First-principles data

cubic LiWOsGa (space group F-43m, no. 216) was studied in r2SCAN meta-GGA, where its magnetization M equals 0.0 Bohr magnetons per atom.
Within r²SCAN+rVV10, KSmS<sub>2</sub>(10-14) covered by LaPd<sub>3</sub>(100) (remark: this method failed a lab check: work of separation) is found to have a work of separation W<sub>sep</sub> of 1.24 J/m2.
tetragonal Fe<sub>3</sub>Co<sub>4</sub>Rh (space group P4/mmm, no. 123) was studied in r2SCAN meta-GGA, where its 450 nm reflectance equals 53 %, its 550 nm reflectance equals 56 %, its 633 nm reflectance equals 59 % and its 650 nm reflectance equals 59 %.
Within r²SCAN+rVV10, C10H10Au2Cl2N2S2 (space group P-1) is found to have a formation energy per atom of -0.1 eV/atom.
Within r2SCAN meta-GGA, tetragonal Cs<sub>4</sub>Pb<sub>3</sub>F<sub>10</sub> (space group I4/mmm, no. 139) is found to have an n-type DOS effective mass of 0.98 m₀, a N<sub>c</sub> at 300 K of 2.4e+19 cm^-3, a ΔE to next CB of 0.00 eV, a valence-band hole effective mass of 0.60 m₀, an effective hole mass for density of states calculations of 0.99 m₀ and a N<sub>v</sub> at 300 K of 2.5e+19 cm^-3.
triclinic Rb<sub>2</sub>NaNbS<sub>4</sub> (space group P-1, no. 2) was studied in r²SCAN+rVV10, where its ratio of bulk to shear moduli (K/G) equals 1.94, its longitudinal sound velocity equals 3.44 km/s, its v<sub>t</sub> equals 1.90 km/s, its mean acoustic wave velocity equals 2.12 km/s, its characteristic Debye temperature Θ equals 205 K and its minimum lattice thermal conductivity κ<sub>min</sub> equals 0.42 W m⁻¹ K⁻¹.
Within r²SCAN+rVV10, triclinic C<sub>20</sub>H<sub>10</sub>O<sub>18</sub>Sm<sub>2</sub> (space group P-1, no. 2) is found to have a valence-band separation E<sub>v1</sub> − E<sub>v2</sub> of 0.27 eV.
Within DFT (PBEsol), tetragonal lanthanum dicarbide (space group I4/mmm, no. 139) is found to have a mass density of 5.476 g/cc, an average nearest-neighbor distance ⟨d<sub>NN</sub>⟩ of 1.736 Å, a lattice parameter along the a axis of 3.890 Å, a c-axis lattice parameter of 6.529 Å and a mean La–neighbor distance (10 nearest neighbors) of 2.784 Å. When it is measured, the density is 5.35 g/cm³ (α, tetragonal, X-ray) and a = 3.94, c = 6.572 Å (body-centred tetragonal).
rhombohedral SrHf(BO<sub>3</sub>)<sub>2</sub> (space group R-3, no. 148) was studied in r2SCAN meta-GGA, where its ε(0) equals 11.
Within r2SCAN meta-GGA, orthorhombic Ti<sub>4</sub>GaC<sub>2</sub> (space group Cmcm, no. 63) is found to have an rms displacement u<sub>rms</sub> of C along [100] at T = 298 K of 0.061 Å, a root mean square displacement (RMSD) of C along the crystallographic b axis at 298 K of 0.064 Å and a C c-axis RMS displacement at 298 K of 0.065 Å.
Within r2SCAN meta-GGA, rhombohedral ordered AlP<sub>0.8</sub>Sb<sub>0.2</sub> (space group R3m, no. 160) (+1.5% strain applied along the [0001] axis) is found to have a strain-induced change in total energy of 2.329 meV/atom and a stress along the uniaxial loading direction (positive for tension) of 2.211 GPa.
A small hole polaron in brownmillerite-type dicalcium aluminate was studied in r2SCAN meta-GGA, where its trapping energy E<sub>trap</sub> equals 0.44 eV, its level energy relative to the VBM (E − E<sub>VBM</sub>) equals 1.57 eV and its lattice distortion energy equals 1.13 eV.
rhombohedral Eu<sub>2</sub>TeI<sub>2</sub> (space group R-3m, no. 166) was studied in r²SCAN+rVV10, where its electric field gradient (EFG) V<sub>zz</sub> at europium nuclei equals 0.51 ×10²¹ V/m², its EFG asymmetry (Eu) equals 0.00, its size of the Eu NMR quadrupolar coupling C<sub>Q</sub> equals 11.0 MHz, its highest nuclear quadrupole resonance frequency of europium equals 3.31 MHz, its electric field gradient (EFG) V<sub>zz</sub> at tellurium nuclei equals -0.71 ×10²¹ V/m² and its EFG asymmetry (Te) equals 0.00.
Within r²SCAN+U, triclinic BiMnNbO<sub>5</sub> (space group P-1, no. 2) is found to have a separation of the two highest valence bands in the VBM spin channel of 0.18 eV.
monoclinic GaS (gallium(II) sulfide) (space group P2/m, no. 10) was studied in HSE06 hybrid DFT, where its calculated smallest direct band-gap energy E<sub>g</sub>,dir equals 2.79 eV. In experiments on GaS (P63/mmc), the smallest direct gap is 2.92 eV (modulated reflectance at room temperature).
Within HSE06 hybrid DFT, an Ag interstitial in alpha-silver gallium oxide (space group R-3m, no. 166) is found to have a (+/0) charge transition level above the VBM of 1.98 eV and a donor ionization energy (+/0) of 0.04 eV.